Simulation summary

r²SCAN gives Ir6OsMn6 [I4mm] a largest atomic moment of 3.56 μB, a magnetisation of 0.00 T, a size of the spin polarisation at Fermi level of 0.0 % and a lead of parallel spins over the best other order of -333 meV per magnetic atom. r²SCAN predicts that fluorite-type radium fluoride has a calculated band gap of 6.61 eV. HSE06@PBE predicts that K2MgI4 [I4/mmm] has a calculated smallest direct gap of 3.819 eV. r²SCAN predicts that the (11-20) surface of Au5Ga [P63/mcm] has a work function of 5.07 eV. r²SCAN predicts that Li3Cu2Be [Pmm2] has a density of 3.27 g/cm³, an energy above competing phases of 127 meV/atom, a cohesive energy of 2.65 eV/atom and a states at Fermi level of 0.25 per eV per atom. r²SCAN predicts that W2VNb [Fm-3m] has a shear modulus of 69.7 GPa and a Young's modulus of 191 GPa. a Pourbaix diagram (r²SCAN, with tabulated energies of ions and oxides) gives antiperovskite Sc3InN [Pm-3m] (pH: 7) a driving force to decompose in water at pH 7 and 1.23 V of 5.49 eV per atom, a share of its atoms other than O and H that dissolve or leave as gas at pH 7 and 1.23 V of 20 % and a volume of the solids with oxygen that it turns into at pH 7 and 1.23 V, over its own of 1.7. r²SCAN predicts that Al2Pd2Sr [I4/mmm] has a lowest optical vibration at Γ of 70 cm⁻¹ and a highest vibration at Γ, without the longitudinal shift of 288 cm⁻¹. PBEsol gives MoVC [P3m1] a resistivity at 300 K of 11.1 μΩ cm. PET-OMat-S (machine-learned potential) gives ScGaN2 [P3m1] (+3% biaxial strain in the (0001) plane) a volume of 13.5 Å³/atom. PET-MAD-S 1.6 (machine-learned potential) gives GaIn3Sb3P [R3m] a volume of 30.9 Å³/atom. PBEsol predicts that rock salt strontium sulfide [Fm-3m] (at 4 GPa) has a lattice constant a of 5.848 Å, a density of 3.975 g/cm³, a mean distance to the nearest neighbour of 2.924 Å, a shortest distance from Sr to its first shell of neighbours of 2.924 Å, a longest distance from Sr to its first shell of neighbours of 2.924 Å and a change in volume of -6.309 %. In the lab, SrS (Fm-3m) at ambient pressure shows a = 6.015 Å. In the lab, SrS (NaCl type, Fm-3m) at ambient pressure shows a density of 3.7 g/cm³. r²SCANh gives YAgS2 [I41md] a volume of 22.0 Å³/atom. PBE gives SnVNbTi [Pmmm] a formation energy of -0.13 eV/atom. r²SCAN+rVV10 predicts that antimony selenoiodide (SbSeI) [P3m1] has a magnetic moment of 0.00 μB/atom. PBE+D3(BJ) predicts that an atomically thin sheet of Pt2SSe2Te [P3m1] (1 layer) has a cleavage energy of 0.84 J/m2. r²SCAN gives Na3OCl [Pm-3m] (+1.5% biaxial strain in the (001) plane, other dimensions held) a calculated smallest direct gap of 2.613 eV. a calculation of effective masses (r²SCAN on HSE06's structure, without spin-orbit coupling) gives AlZnSbSe [R3m] a mean hole mass of 0.41 mₑ, a density-of-states mass of the electrons of 0.14 mₑ, an electron mass in the lightest direction of 0.13 mₑ, an electron mass in the heaviest direction of 0.16 mₑ, an electrons' distance to the next band at their edge of 2.18 eV and a density-of-states mass of the holes of 1.01 mₑ. PET-OMAD-S (machine-learned potential) gives otavite (CdCO3) [R-3c] (+0.75% uniaxial strain along [0001]) a volume of 11.5 Å³/atom. Experiment gives unstrained CdCO3 (R-3c) a volume of 11.39 Å³/atom (diffraction). revPBE+D3 predicts that In2AlCu3O6 [C2/m] (remark: doubtful) has a hole mass (harmonic mean over directions) of 5.115 m_e. r²SCAN+rVV10 predicts that Ag2MgI4 [I-42m] has a largest coupling of a longitudinal thickness vibration of 3.8 %, a largest longitudinal piezoelectric strain coefficient of 15.8 pC/N, a largest longitudinal piezoelectric stress coefficient of 0.23 C/m², a largest transverse coefficient e31,f of a clamped film of 0.23 C/m², a largest longitudinal piezoelectric voltage coefficient of 281.2 mV m/N and a largest harvesting figure e31,f²/ε of 1.0 GPa. r²SCAN predicts that half-Heusler SnIrMn has a density of 10.52 g/cm³, an energy above competing phases of 19 meV/atom, a cohesive energy of 4.87 eV/atom and a states at Fermi level of 0.42 per eV per atom. LDA gives HfPdPb [F-43m] a lowest optical phonon at the zone centre (negative if imaginary) of 131.6 cm⁻¹. G0W0 from r²SCAN (with r²SCAN's spin-orbit coupling added) gives YRbSe2 [R-3m] a calculated least direct gap by G0W0 with spin-orbit coupling of 4.25 eV and a calculated excess of the least direct gap over the band gap by G0W0 with spin-orbit coupling of 0.84 eV.